DFT results

Crystal, Space group, Case, Theory, Remark, Result, experiment
DyCuS2, Pnma, at 300 K, r2SCAN meta-GGA, -, ω at 50% κ_ph accumulation 37 cm^-1; ω at 90% κ_ph accumulation 81 cm^-1, -
alpha-copper indium diselenide, -, uniaxial strain ∥ [110]: +0.8%, GGA-PBEsol, without LO-TO splitting, highest Γ-point phonon frequency 209 cm^-1, unstrained CuInSe2 (I-42d): highest zone-centre phonon = 212 cm⁻¹ (unpolarised far-infrared reflectivity)
Ruddlesden–Popper K2SrTa2O7, -, -, r2SCAN meta-GGA, -, mean longitudinal optical phonon energy 69 meV, -
MoCr10C3, "Fm-3m, No. 225", -, r2SCAN meta-GGA, -, net spin moment 0.00 μB per atom, -
ZrVCu, Amm2, -, r2SCAN meta-GGA, -, formation energy -0.06 eV/atom, -
Be3ZnS3Se, R3m, -, GGA-PBEsol, -, atomic volume 16.1 Å^3/atom, -
AgZnNiF6, C2/c, "(10-2) surface, ending in F over 2 F, F, AgZnNi and 2 F, from the bulk band edges", r²SCAN+U, -, surface electron affinity χ 6.67 eV, -
Ba3FeO4, "R-3c, No. 167", -, HSE06 hybrid DFT, -, largest unsigned sphere-projected magnetic moment among iron sites 3.21 μ_B; largest unsigned sphere-projected magnetic moment among oxygen sites 0.13 μ_B, -
Ca2Ir3AlSi4, "P-4m2, No. 115", -, r2SCAN meta-GGA, -, "abs. cross section per particle volume (small sphere in water, 400–700 nm) 25 μm²/μm³; abs. cross section per particle volume (small sphere in water, 700–1350 nm) 4.8 μm²/μm³", -
ordered RhIn0.5Al0.5, "P4/mmm, No. 123", -, r2SCAN meta-GGA, -, main component V_zz of the EFG tensor at Al -0.15 ×10²¹ V/m²; quadrupole asymmetry parameter for aluminum 0.00; Al NQCC (absolute value) 0.528 MHz; maximum aluminum nuclear quadrupole resonance (NQR) frequency 0.158 MHz, -
strontium metatantalate, "C2/m, No. 12", -, r2SCAN meta-GGA, -, lowest optical phonon frequency at Γ (imaginary shown as negative) 105.8 cm^-1; one-third of the trace of the high-frequency dielectric tensor 3.613; n_∞ (orientational average) 1.901, -
chalcopyrite-type LiPN2, -, -, r2SCAN meta-GGA, -, atomic volume 9.3 Å^3/atom, volume = 9.31 Å³/atom (diffraction)
KPuGeSe4, "P2_1, No. 4", -, r²SCAN+rVV10, -, computed lowest direct bandgap 0.81 eV; computed energy gap including spin-orbit interaction 0.63 eV, -
Ra4Cu2Sc2O9, "Fmmm, No. 69", -, r²SCAN+U, -, main component V_zz of the EFG tensor at Sc 4.85 ×10²¹ V/m²; quadrupole asymmetry parameter for scandium 0.25; Sc NQCC (absolute value) 25.8 MHz; maximum scandium nuclear quadrupole resonance (NQR) frequency 5.50 MHz, -
Pd2Ag2Au7, "Immm, No. 71", -, r2SCAN meta-GGA, -, main component V_zz of the EFG tensor at Pd 1.80 ×10²¹ V/m²; quadrupole asymmetry parameter for palladium 0.38; Pd NQCC (absolute value) 28.8 MHz; maximum palladium nuclear quadrupole resonance (NQR) frequency 8.42 MHz; main component V_zz of the EFG tensor at Ag 1.86 ×10²¹ V/m², -
monoclinic HfO2, P21/c, Ba on Hf's site next to Ba on Hf's site, HSE06 hybrid DFT, -, metastable (0/−1) level relative to the valence band maximum 2.29 eV; metastable (0/−1) level's depth below the conduction band minimum 3.39 eV; metastable (−3/−4) level relative to the valence band maximum 1.81 eV; metastable (−3/−4) level's depth below the conduction band minimum 3.88 eV, -
BiPdSbO6, P-31c, electrons, r²SCAN with spin–orbit coupling, "The undoped crystal's own electrons and holes change the coefficient by 10 μV/K or more up to 10¹⁸ per cm³ at 900 K, and the second set's often at heavier doping and lower temperature too. Those values hang on the gap, and on giving electrons and holes the same relaxation time. r2SCAN usually makes a gap too narrow. HSE06 gives these bands a gap of 2.10 eV", thermoelectric power at 900 K and a carrier density of 1e+18 cm⁻³ -736 μV/K; thermoelectric power at 900 K and a carrier density of 1e+19 cm⁻³ -578 μV/K; thermoelectric power at 900 K and a carrier density of 1e+20 cm⁻³ -380 μV/K; thermoelectric power at 900 K and a carrier density of 1e+21 cm⁻³ -178 μV/K, -
glassy GeTeSe (atomic ratio Ge:Te:Se = 7:38:55), -, -, r²SCAN+rVV10, a learned potential made the glass, harmonic specific heat at 500 K 0.254 J/(g K); harmonic specific heat at 600 K 0.255 J/(g K), -
LiCdCoF6, "C2/c, No. 15", -, r²SCAN+U, -, energy above the ground-state hull 9 meV/atom; density ρ 4.54 g/cm³, -
CaSb2S4, "C2, No. 5", -, r²SCAN+rVV10, -, elastic stiffness C46 -0.6 GPa, -
Li4MnSnW2O12, P1, -, r²SCAN+U, -, electron density-of-states effective mass 1.3 m₀; conduction band effective density of states N_c at 300 K 3.8e+19 cm⁻³; energy separation to the next conduction band of the same spin 0.34 eV; opposite-spin CB edge relative to the overall CB minimum 0.87 eV; hole effective mass 6.0 m₀; valence band DOS mass 5.2 m₀, -
LiYPtSi, "F-43m, No. 216", -, r2SCAN meta-GGA, -, formation energy -0.88 eV/atom, -
BaCaMg2Ge2, "P-3m1, No. 164", temperature: 300 K, r2SCAN meta-GGA, "metallic, and in good metals electrons carry most of the heat; the lattice part leaves out scattering by electrons, so may be too high", a-axis lattice thermal conductivity 1.4 W m⁻¹ K⁻¹; κ_lat (b axis) 1.4 W m⁻¹ K⁻¹; LTC along the c-axis 0.72 W m⁻¹ K⁻¹, -
L11 silver antimony telluride, -, n-type carriers, HSE06 with spin–orbit coupling, -, thermoelectric power at 300 K and a carrier density of 1e+18 cm⁻³ 25 μV/K; thermoelectric power at 300 K and a carrier density of 1e+19 cm⁻³ 23 μV/K; thermoelectric power at 300 K and a carrier density of 1e+20 cm⁻³ 7 μV/K; thermoelectric power at 300 K and a carrier density of 1e+21 cm⁻³ -28 μV/K, -